Computed values

calcium lanthanum antimonide CaLaSb [I4/mmm, no. 139]; r²SCAN+rVV10 (remark: metallic, and in good metals electrons carry most of the heat); Pugh's ductility index (B/G) 1.55; speed of sound (longitudinal) 4.26 km s⁻¹; shear sound velocity 2.51 km s⁻¹; average speed of sound 2.78 km s⁻¹; characteristic Debye temperature Θ 261 K; κ_min 0.51 W/(m K)
francium sodium actinium fluoride Fr2NaAcF6 [Fm-3m, no. 225]; DFT-HSE06; computed smallest direct band-gap energy Eg,dir 8.00 eV; computed band gap with SOC 7.48 eV; computed minimum direct band gap with spin-orbit coupling 7.64 eV
K3InSi2O7 [P63/mmc]; DFT-r2SCAN; energy above the ground-state hull 0.0 meV/atom; cohesive energy of the solid 5.13 eV atom⁻¹; mass per unit volume 3.48 g/cm³
AgPb2HCl6 [P21/c, no. 14]; r²SCAN+rVV10; energy above the ground-state hull 43 meV/atom; cohesive energy of the solid 3.05 eV atom⁻¹; mass per unit volume 5.36 g/cm³; formation enthalpy with spin-orbit coupling -1.031 eV atom⁻¹
Zr3Zn3Al2 [Cmcm]; DFT-r2SCAN; hyperbolic bandwidth 0.00 eV; avg. Im ε_inter for λ from 800 to 2500 nm 40
SnPtS2SeTe [Cm]; optB88-vdW; D(E) averaged from about 0.4 eV below to about 0.4 eV above EF 0.123 states/eV per atom; E_mix (ref. Pt2S2SeTe and Sn2S2SeTe, both Cm) -42.57 meV/atom
barium aluminum niobium oxide Ba2AlNbO6 [Fm-3m, no. 225], temperature: 300; Boltzmann equation in r²SCAN; directionally averaged lattice thermal conductivity κL at 300 K from the r2SCAN phonon BTE 9.03 W/(m K); r2SCAN phonon thermal conductivity κph in the direction of poorest heat conduction at 300 K 9.00 W/(m K); max-to-min anisotropy ratio of the phonon thermal conductivity at 300 K from r²SCAN BTE calculations 1.00; average phonon broadening relative to mode frequency at 300 K from the BTE with the r2SCAN functional 1.88 %; off-diagonal fraction κOD/κL at 300 K (BTE, r2SCAN) 5.58 %
CdCr2Se4 spinel; DFT-r2SCAN; linear pressure coefficient of Eg 25.6 meV/GPa; computed change in band gap per unit volumetric strain -1.88 eV; computed dE_g^dir/d ln V 2.21 eV; log-log slope of magnetic moment versus volume 0.46; inverse volume compressibility 73.2 GPa; vs experiment: bulk modulus 81 GPa (powder, 300 K, synchrotron XRD in helium)